Calculated properties

| compound | symmetry | case | theory | remark | net moment [μB per atom] | expt. |
|---|---|---|---|---|---|---|
| MnTa2F12 | P-1 | sheet, 1 layer | DFT (LDA) | - | 0.33 | - |
| CeCoGe | P4/nmm | - | PBEsol+SOC | - | 0.40 | - |
| I6PaSn | C2/m | - | r2SCAN+rVV10 | - | 0.00 | - |
| AlBa2Mg | Imm2 | - | DFT-r2SCAN | - | 0.03 | - |
| Hf2IrMn3 | R-3m | FM configuration | DFT-r2SCAN | - | 0.95 | - |
| Ga15MoSe40 | P1 | - | r2SCAN+rVV10 | the magnetic order is undecided | 0.02 | - |
| Cs18O17Ti4 | P-1 | - | MS2 | - | 0.00 | - |
| Ac3BeN3 | P4/mmm | - | DFT-r2SCAN | - | 0.00 | - |
| B2MoOs | Imm2 | - | DFT-PBEsol | - | 0.00 | - |
| Ag3AsMg2O6 | C2/m | - | DFT-r2SCAN | - | 0.00 | - |
| Au2Mg | I4/mmm | - | r2SCAN+rVV10 | - | 0.00 | - |
| O11V6 | P-1 | - | r2SCAN+U | - | 0.47 | - |
| As4Cu2Mn2Sr3 | P-3m1 | - | DFT-r2SCAN | - | 0.00 | - |
| O2Zn3 | I-4m2 | - | DFT-r2SCAN | - | 0.00 | - |
| PdZn3Zr4 | P4/mmm | - | DFT-r2SCAN | - | 0.10 | - |
| cubic BaFeO3 | - | - | DFT (LDA) | - | 0.69 | saturation moment per atom = 0.7 μB (cubic perovskite, powder, in a saturating field, magnetisation) |
| Ga2S4Zn | P-3m1 | - | HSE06+D3 | - | 0.00 | - |
| Al2CCl2 | R-3m | - | r2SCAN+rVV10 | - | 0.00 | - |
| IrS3Sc | P-1 | - | DFT-r2SCAN | - | 0.00 | - |
| F6MnSn2 | P-3m1 | - | r2SCAN+U+rVV10 | - | 0.56 | - |
| Mo2O5 | C2/c | - | PBE0 | - | 0.00 | - |
| Sc4FeRh5 | P4/mmm | - | DFT-r2SCAN | - | 0.00 | - |
| Ir5NiY6 | Cmmm | - | DFT-r2SCAN | - | 0.06 | - |
| CoS2O6F2 | P-3 | - | r2SCAN+U+rVV10 | - | 0.27 | - |